formula & space group & system & functional & remark & enthalpy of formation [eV atom⁻¹] & measured \\
\hline
spinel cadmium chromium sulfide & Fd$\bar{3}$m, No. 227 & - & vdW-DF2 & - & -0.8 & - \\
InTa2F11 & Ibam & - & r2SCAN & - & -3.2 & - \\
TlBiMnBr$_{6}$ & P$\bar{3}$1c, No. 163 & - & r²SCAN+U+rVV10 & - & -1.0 & - \\
epsilon-Fe2N-type divanadium carbide & - & - & HSE06 & - & -0.6 & V2C (phase not stated): formation enthalpy = -147.4 kJ/mol \\
TaMo$_{7}$Ge$_{8}$Si$_{8}$ & P4mm, No. 99 & - & r2SCAN & - & -0.3 & - \\
HgNpGeI$_{6}$ & P312, No. 149 & - & r²SCAN+rVV10 & - & -0.7 & - \\
LaPtN & P4$_{2}$/mmc, No. 131 & - & optB88-vdW & doubtful: it includes the strain energy of another functional's geometry & -1.1 & - \\
Ta$_{5}$C$_{4}$Sb$_{2}$ & R$\bar{3}$m, No. 166 & - & r2SCAN & - & -0.5 & - \\
BaSrPd$_{2}$ & Pmc2$_{1}$, No. 26 & - & r2SCAN & - & -0.6 & - \\
Ca2ZnCdP2 & P2/m & 2 + 2 superlattice & HSE06 & - & -0.8 & - \\
alpha-gallium(III) nitride & - & - & BEEF-vdW & - & -0.4 & formation enthalpy = -160 kJ/mol, or -0.85 eV/atom \\
CaHfCu$_{2}$ & P4/mmm, No. 123 & - & WC & - & -0.1 & - \\
Ga$_{4}$Al$_{3}$As$_{3}$Sb$_{4}$ & R3m, No. 160 & - & r2SCAN & - & -0.3 & - \\
Sr$_{2}$CaPd & Cmcm, No. 63 & - & r2SCAN & - & -0.4 & - \\
Zr$_{2}$Li$_{3}$Ga & Fmmm, No. 69 & - & PBEsol & - & 0.0 & - \\
Ca$_{4}$SbAsO & I4mm, No. 107 & - & rev-vdW-DF2 & - & -1.8 & - \\
Ni$_{2}$Pd$_{4}$Pt$_{3}$ & I4mm, No. 107 & - & r2SCAN & - & -0.1 & - \\
C$_{7}$H$_{4}$Br$_{2}$O & P2$_{1}$/m, No. 11 & - & LDA & doubtful: it includes the strain energy of another functional's geometry & -0.1 & - \\
ZrGa$_{3}$ & Pm$\bar{3}$m, No. 221 & - & revTPSS & - & -0.6 & - \\
Tl$_{4}$Ta$_{2}$S$_{11}$ & P$\bar{1}$, No. 2 & - & rVV10 & - & -0.6 & - \\
zinc blende beryllium sulphide & F$\bar{4}$3m, No. 216 & - & LDA & - & -1.1 & formation enthalpy = -233 kJ/mol (298 K, thermochemical tables) \\
B31 rhodium germanide & - & - & MACE-MPA-0 (machine-learned potential) & - & -0.6 & formation enthalpy = -110 kJ/mol (by direct synthesis calorimetry) \\
Tl$_{2}$Pb$_{2}$VO$_{5}$ & P2$_{1}$/m, No. 11 & - & r²SCAN+U & - & -1.5 & - \\
Nb$_{4}$H$_{3}$S$_{8}$ & P$\bar{6}$m2, No. 187 & - & r²SCAN+rVV10 & - & -1.0 & - \\